First-principles data

[r²SCAN+rVV10] CdI2-type tin diselenide: net spin moment = 0.00 Bohr magnetons per atom
[r2SCAN] tetragonal ScTiRuRh [P4mm]: mean Bader charge on scandium atoms = 1.53 e, mean Bader charge on titanium atoms = 1.47 e, mean Bader charge on ruthenium atoms = -1.53 e, mean Bader charge on rhodium atoms = -1.47 e
[r²SCAN+rVV10 with HSE06 band edges] 1L-MoSi2N4 on a VN(100) electrode (remark: this method failed a lab check: a barrier's change between two contacts, against spectra): electron injection barrier = 0.127 eV, hole injection barrier = 2.25 eV
[r²SCAN+rVV10] amorphous Sb38As22Te40 (remark: a learned potential made the glass; this method failed its lab check; its conductivities tend to be low): thermal conductivity at 600 K from Allen-Feldman theory = 0.160 W m-1 K-1
[r²SCAN+rVV10] Cs4SnBr6 [R-3c], 119Sn Mössbauer spectrum: isomer shift at Sn nuclei (CaSnO3 or SnO2 standard) = 4.21 mm/s, nuclear quadrupole splitting of Sn = 0.04 mm/s, EFG Vzz (Sn) = -0.46 ×10²¹ V/m², quadrupole asymmetry parameter for tin = 0.00
[r2SCAN] Ni4Zn, (110)-oriented film, about 12 Å thick ({210} on the underlying cubic axes), with Pt for the outermost Ni: near-Fermi-level density of states (DOS, window half-width ≈ 0.2 eV) = 0.882 states/eV per atom, spin polarization around the Fermi energy = -59.36 %, highest spin magnetic moment among all atomic sites = 0.699 μ_B
[r²SCAN+rVV10 with HSE06 band edges] fcc Pt(111) deposited on orthorhombic SrCaSi(001) (remark: this method failed a lab check: a barrier's change between two metals on one substrate): electron injection barrier = 0.60 eV, hole injection barrier = 0.24 eV
[r²SCAN+rVV10] monoclinic Ca(NH3)2Br2 [C2/m]: effective mass of electrons at an angle of 29° to [10−1] = 0.38 m_0, effective mass of electrons at an angle of 12° to [101] = 0.43 m_0, electron effective mass along b = 0.46 m_0
[r2SCAN] Ba3Rh2HfO9 [P-3m1]: Curie temperature (Tc) = 258 K, mean-field critical temperature = 431 K, asymptotic Curie temperature = 431 K, energy width of the spin-wave spectrum = 522 meV
[PET-OMAD-S (machine-learned potential)] monoclinic Ag2In2Te3Se [Pc]: cell volume per atom = 31.6 Å³ per atom
[r2SCAN] NiAs-type MgO [P63/mmc]: calculated direct gap Eg,dir = 5.338 eV; vs observed: MgO (Fm-3m): band gap = 7.8 eV (direct)
[r²SCAN+rVV10] TaS3 [P21/m], at 600 K: single-grain lattice thermal conductivity κl (a axis, 100 nm grain) = 0.89 W m-1 K-1, b-axis lattice thermal conductivity of a single 100 nm grain = 3.8 W m-1 K-1, c-axis lattice thermal conductivity of a single 100 nm grain = 0.93 W m-1 K-1
[r2SCAN] LiCaMgSiN3 [C2/m], at 300 K: κL = 5.6 W m-1 K-1, isotopically pure lattice thermal conductivity = 5.6 W m-1 K-1, phonon thermal conductivity for a grain size of 100 nm = 4.4 W m-1 K-1, lattice contribution to the thermal diffusivity = 2.2 mm²/s, ρc_v = 2.51 MJ/(m³ K), anharmonic phonon linewidth as a percentage of phonon frequency (weighted by heat capacity) = 2.4
[r2SCAN] monoclinic GePN3 [P2_1] (remark: without LO-TO splitting): highest Γ-point phonon frequency = 1233 cm^-1
[PBEsol] monoclinic Au3Co2NiO6 [C2/m] (remark: not the ground state; doubtful: the cell and its end members may not have kept one structure): ΔH_mix relative to AuCoO2 (R-3m) and AuNiO2 (R-3m) = -1.405 meV atom⁻¹
[r²SCAN+U] monoclinic YbMnF7 [P2_1]: F 2p PDOS per atom integrated over occupied states = 5.5, occupied F 2p band center relative to the valence band maximum = -2.93 eV
[PBEsol] rhombohedral Co2Ag2Cu3 [R3m]: formation energy = 0.24 eV atom⁻¹
[r2SCAN] CaYAgZn [P4mm], (100) surface, ending in AgZn over CaY and, on the other side, ending in CaY over AgZn: mean E_surf = 1.09 J/m^2, half the trace of the mean surface stress tensor (tensile positive) = 0.5 N/m
[r²SCAN+U] trigonal RbCr(SO4)2 [P-3]: formation energy = -1.93 eV atom⁻¹
[r2SCAN] zincite (zinc oxide), Ga substituting for Zn adjacent to N substituting for O: lowest energy found relative to the nearest-neighbour configuration for defects 3.23 Å apart in charge state 0 = 0.48 eV, lowest energy found relative to the nearest-neighbour configuration for defects 3.79 Å apart in charge state 0 = 0.51 eV, lowest energy found relative to the nearest-neighbour configuration for defects 4.57 Å apart in charge state 0 = 0.54 eV
[r2SCAN] tetragonal PrPd2As2 [I4/mmm]: bulk elastic modulus = 115 GPa
[r2SCAN] body-centered cubic zinc: cell volume per atom = 14.4 Å³ per atom; vs observed: Zn (P63/mmc): volume = 15.21 Å³/atom (diffraction)
[r2SCAN] trigonal Ca2SnTe3(11-20) [P-3m1], 6.7 Å film: specific surface energy = 0.63 J/m^2
[r2SCAN] orthorhombic HfNiSi(101) [Pnma], no spin: specific surface energy = 2.32 J/m^2
[r2SCAN] Hf2Ti3Fe6Co2Sn3 [R-3m]: density ρ = 9.32 g/cm³, formation energy ΔEcp relative to the most competing phases = 133 meV atom⁻¹, cohesive energy per atom = 4.79 eV atom⁻¹, density of states at the Fermi level = 0.49 per eV per atom
[r²SCAN+rVV10] tetragonal ordered Hg0.25Cd0.75Te [I-42m]: K/μ = 3.17, longitudinal elastic wave velocity (vl) = 3.11 km s⁻¹, transverse elastic wave velocity vt = 1.47 km s⁻¹, mean sound speed = 1.65 km s⁻¹, ΘD = 151 K, glass limit of κ_lat = 0.32 W m-1 K-1
[r2SCAN] tetragonal CdSiN2(110) [I-42d], outermost layer N, subsurface CdSi: specific surface energy = 1.99 J/m^2
[PET-OMat-S (machine-learned potential)] tetragonal CrNi4Au3 [I4/mmm]: cell volume per atom = 13.6 Å³ per atom
[r2SCAN] monoclinic Sc3Ga2Al4 [C2/m]: bare Drude plasma energy = 4.37 eV, minimum principal-axis bare plasma energy ħω_p,min = 3.58 eV, lowest plasmon energy = 15.05 eV, localized surface plasmon resonance quality factor −ε1/ε2 at 633 nm = 0.03, solar absorptance αs (opaque) = 43 %, fraction of daylight transmitted by a 10-nm-thick film = 24 %
[r²SCAN with HSE06 band edges] orthorhombic antimony trioxide [Pccn], F substituting for O, site 4c at 0.25 0.25 0.02, in the growth that favours it most: formation energy ΔEf with the Fermi level at the center of the bandgap = -0.11 eV
[HSE06] tetragonal B2AsP(110) [P-4m2], outermost layer half a layer of B, subsurface AsP, from the bulk band edges: surface electron affinity χ = 3.19 eV
[r2SCAN] triclinic Zn2MoSiN4 [P1]: cell volume per atom = 11.2 Å³ per atom